Simulation summary

Q: What does HSE give for Cu5ZrSb (P4/mmm)?
A: The enthalpy of formation is 0.17 eV/atom.

Task: estimate the GGA-PBEsol result for Ca2AgHgAs2 (P-6m2).
Answer: enthalpy of formation -0.64 eV/atom

Task: estimate the r²SCAN result for PdNi3La2Si4 (P-4m2).
Answer: enthalpy of formation -0.81 eV/atom

Task: estimate the r²SCAN+rVV10 result for AlGaHgSe4 (I-4).
Answer: enthalpy of formation -0.70 eV/atom

Q: What does PBEsol+D3(BJ) give for C5H9NSe3S (P1)?
A: The enthalpy of formation is -0.02 eV/atom.

Task: estimate the r²SCAN result for ZnCd4MgTe6 (P3m1).
Answer: enthalpy of formation -0.63 eV/atom

Q: What does r²SCAN+rVV10 give for NdKGeS4 (P2_1)?
A: The enthalpy of formation is -1.48 eV/atom.

Q: What does r²SCAN give for NbTa4TiC6 (P3m1)?
A: The enthalpy of formation is -0.80 eV/atom.

Task: estimate the r²SCAN+rVV10 result for PuMg2Bi2 (P-3m1).
Answer: enthalpy of formation -0.49 eV/atom

Q: What does GGA-PBEsol give for AuRh6Co (P4/mmm) (remark: not the ground state)?
A: The enthalpy of formation is 0.13 eV/atom.

Task: estimate the r²SCAN result for Zr2Ir5Si3 (Cmc21).
Answer: enthalpy of formation -0.94 eV/atom

Q: What does r²SCAN give for Ni3Sr2 (Cmce)?
A: The enthalpy of formation is 0.04 eV/atom.

Task: estimate the r²SCAN result for ZrCo2Si Heusler alloy.
Answer: enthalpy of formation -0.54 eV/atom

Task: estimate the r²SCAN+D3(BJ)-ATM result for SrTiO3 (P21/m).
Answer: enthalpy of formation -3.39 eV/atom
When SrTiO3 (Pm-3m) is measured, the formation enthalpy is -1671 kJ/mol (298 K, Kubaschewski's thermochemical tables).

Task: estimate the GGA-PBEsol result for tetragonal Heusler SnFeRh2.
Answer: enthalpy of formation -0.27 eV/atom

Q: What does r²SCAN give for Ni2SnAs (Pmmn)?
A: The enthalpy of formation is -0.28 eV/atom.

Task: estimate the r²SCAN result for a chemically disordered alloy of (CoxNi1−x)2B (x = 0.25) (I4/mcm).
Answer: enthalpy of formation -0.24 eV/atom

Task: estimate the LDA result for In4Te3 (R-3m).
Answer: enthalpy of formation -0.28 eV/atom
In the lab, In4Te3 (Pnnm) shows a formation enthalpy of -235.5 kJ/mol, or -0.3487 eV/atom (powder, 298.15 K, bomb calorimetry of the reaction with Te to InTe).

Task: estimate the PET-OMat-S (machine-learned potential) result for Fe2SiGe (P2_1).
Answer: enthalpy of formation -0.27 eV/atom

Task: estimate the r²SCAN result for AlTiHf2C4 (Pmmm).
Answer: enthalpy of formation -0.60 eV/atom

Q: What does r²SCAN give for GaMn5 (Cmmm)?
A: The enthalpy of formation is -0.10 eV/atom.

Task: estimate the r²SCAN+rVV10 result for Mo2Zr2C3 (R-3m).
Answer: enthalpy of formation -0.32 eV/atom

Q: What does r²SCAN give for Ca3NiCu (P21/m)?
A: The enthalpy of formation is -0.04 eV/atom.

Task: estimate the r²SCAN result for Zn4MgY (P6/mmm).
Answer: enthalpy of formation -0.33 eV/atom

Task: estimate the r²SCAN+D4 result for Li3Cu(C6H4O3N)4·4H2O (P1).
Answer: enthalpy of formation -0.52 eV/atom

Task: estimate the r²SCAN result for Pt2RhTa (P4/mmm).
Answer: enthalpy of formation -0.72 eV/atom

Task: estimate the LDA result for ZnSr2AsPO8 (R3m) (remark: doubtful: it includes the strain energy of another functional's geometry).
Answer: enthalpy of formation -2.42 eV/atom

Q: What does r²SCAN give for InAl4N3As2 (R3m)?
A: The enthalpy of formation is -0.59 eV/atom.

Task: estimate the GGA-PBEsol result for SnLi2GeSe4 (I-42m).
Answer: enthalpy of formation -0.67 eV/atom

Task: estimate the r²SCAN+rVV10 result for Cs2MnTiS4 (Fddd).
Answer: enthalpy of formation -1.51 eV/atom

Task: estimate the r²SCAN result for Zr2CdO (P63/mmc).
Answer: enthalpy of formation -1.35 eV/atom

Task: estimate the PET-OMat-S (machine-learned potential) result for V4Ta5Hf3 (I4mm).
Answer: enthalpy of formation 0.09 eV/atom